monoclinic AgAlSeTe (#9); MACE-MPA-0 (machine-learned potential); bulk modulus K 43 GPa
triclinic Li2MnV(PO4)2(OH)2 (#2); r²SCAN+U shifted to the HSE06 gap; computed absorption onset relative to the band gap 0.01 eV; direct absorption edge (α = 10 μm⁻¹) 2.74 eV; linear absorption coefficient (direct transitions, 589 nm) 0.00 per μm; ideal solar cell efficiency for a 0.5 μm thick absorber with direct absorption only 5.5 %
ZnB12O14(OH)10 (P21/c), on the r2SCAN+rVV10 structure; an optimally tuned hybrid with spin-orbit coupling; computed minimum direct energy gap 10.29 eV
rhombohedral ScCuO2, ε_[1-100] = -1.6%, uniaxial; HSE06; computed band-gap energy 3.55 eV [experiment: unstrained ScCuO2 (3-layer polytype, R-3m): optical gap = 3.88 eV (powder, UV-vis absorption spectra)]
TlPdI2Br6 (P1); r²SCAN+rVV10; energy above the ground-state hull 97 meV per atom; atomization energy per atom 2.15 eV/atom; crystallographic density D_x 4.83 g/cc; formation enthalpy with spin-orbit coupling -0.274 eV/atom
orthorhombic Rb2Pt3US6 (rubidium platinum uranium sulfide) (#69); r²SCAN; bulk modulus K 28 GPa
RbBi2F8 (C2/m); r²SCAN; real permittivity ε′ at 633 nm 2.6; optical dielectric constant (imaginary part, 633 nm) 0.31
cubic ZrNiCuAl intermetallic (#216); MS-PBEl; DOS within ~0.2 eV of E_F 0.441 states/eV per atom; Fermi-surface average of v_F 3.913 10⁵ m/s
tetragonal Cs2MoOF5 (#107), under biaxial strain of -1.2% in the (001) plane; PBEsol; mean atomic volume 20.6 Å³/atom
orthorhombic Pt3In2Si (platinum indium silicide) (#63); r²SCAN; NN Pt–Si separation 2.44 Å; NN Pt–In separation 2.78 Å
orthorhombic LaCoCuAl5 intermetallic (#44); r²SCAN; unscreened free-carrier plasma energy ħω_p 4.41 eV; lowest bare plasma energy over all polarisations 3.98 eV; lowest plasmon excitation energy 14.65 eV; fraction of incident sunlight absorbed by an opaque specimen 42 %; luminous transmittance of a 10 nm thick film 17 %; hyperbolic spectral bandwidth Δ(ħω) 0.00 eV
monoclinic Sr3LaY2Te6 (strontium lanthanum yttrium telluride) (#12); r²SCAN+rVV10; orbital-resolved DOS at E_F for Sr 4d (eV⁻¹ per Sr atom) 0.36; orbital-resolved DOS at E_F for La 5d (eV⁻¹ per La atom) 1.18; orbital-resolved DOS at E_F for La 4f (eV⁻¹ per La atom) 0.18; orbital-resolved DOS at E_F for Y 4d (eV⁻¹ per Y atom) 1.13; orbital-resolved DOS at E_F for Te 5s (eV⁻¹ per Te atom) 0.004; orbital-resolved DOS at E_F for Te 5p (eV⁻¹ per Te atom) 0.065
rhombohedral Ni2AuAl4 intermetallic (#166); HSE06; DOS within ~0.2 eV of E_F 0.350 states/eV per atom
rock salt ThC (#225); r²SCAN; ħω_ph at 50% of cumulative ρ(77 K) 14 meV
AuTi3N2 (P63/mmc); r²SCAN; colour parameter L* 80; color coordinate a* 1; colour coordinate b* -2; C* (CIELAB color) 3
Cs2BaU2Se7 (I4/mmm); r²SCAN+rVV10 shifted to the HSE06 gap; ordinary refractive index at 589 nm 2.26; n_c(589 nm) 3.42